Calculated properties

Formula & Case & Functional & Mean density of states in a window of roughly ±0.2 eV centred on E$_{F}$ [states/eV per atom] & Mean Fermi velocity ⟨v$_{F}$⟩ [10⁵ m/s] & Spin polarization around the Fermi energy [%] & Maximum atom-resolved spin moment [μB] & Magnetocrystalline anisotropy K per atom (K > 0 for an easy axis) [meV atom⁻¹] & Uniaxial magnetocrystalline anisotropy constant K$_{u}$ (positive for easy axis) [MJ/m³] & expt. \\
\hline
D03 triiron aluminide & (111)-plane biaxial strain: +1% & DFT (LDA) & 1.196 & 1.831 & 10.64 & 2.186 & -0.002 & -0.029 & unstrained Fe3Al (Fe3Al-type ordered, Fm-3m): magnetic anisotropy constant = -0.019 MJ/m³ (80 K, K1, annealed, ordered); unstrained Fe3Al (Fm-3m): ordered moment = 1.5 μB (for Fe) \\